Calculated properties

| formula | space group | case | theory | remark | result | experiment |
|---|---|---|---|---|---|---|
| GaAl3N4 | P-43m | - | r²SCAN | - | optical index n 2.128 | - |
| rutile MnF2 | P42/mnm | on the r2SCAN+U structure | r²SCAN+U with independent particles and G0W0's gap, at 589 nm | - | optical index n 1.47; birefringence δ 0.0202 | refractive index 1.476 (rutile, single crystal), size of the birefringence 0.029 (at 632 nm) |
| Co3Ga4(PO4)6 | P-1 | - | HSE06, on the structure from r²SCAN+U, of the electrons alone, at long wavelengths | - | optical index n 1.733; birefringence δ 0.027 | - |
| T′-Nd2CuO4 | - | - | HSE06+D3 | of the electrons alone, at long wavelengths | optical index n 2.18; birefringence δ 0.266 | - |
| YInO3 | P63cm | - | GGA-PBE | of the electrons alone, at long wavelengths | optical index n 2.11; birefringence δ 0.0471 | - |